Within a learned potential, Reuss's bound at 300 K, on a structure that the potential relaxed and DFT didn't, Mg$_{2}$ZrNi$_{9}$B$_{6}$ (C222) is found to have a Reuss bulk modulus at 300 K from a machine-learning interatomic potential of 199.1 GPa.
CuInTe$_{2}$ (I$\bar{4}$2d) was studied in PBEsol, where its a-axis length equals 6.183 Å, its cell parameter along the c axis equals 12.40 Å, its ρ$_{calc}$ equals 6.078 g/cm³ and its average nearest-neighbor distance ⟨d$_{NN}$⟩ equals 2.620 Å. When it is measured, a = 6.18, c = 12.39 Å (polycrystal, 300 K, X-ray diffraction) and the density is 6.1 g/cm³ (chalcopyrite).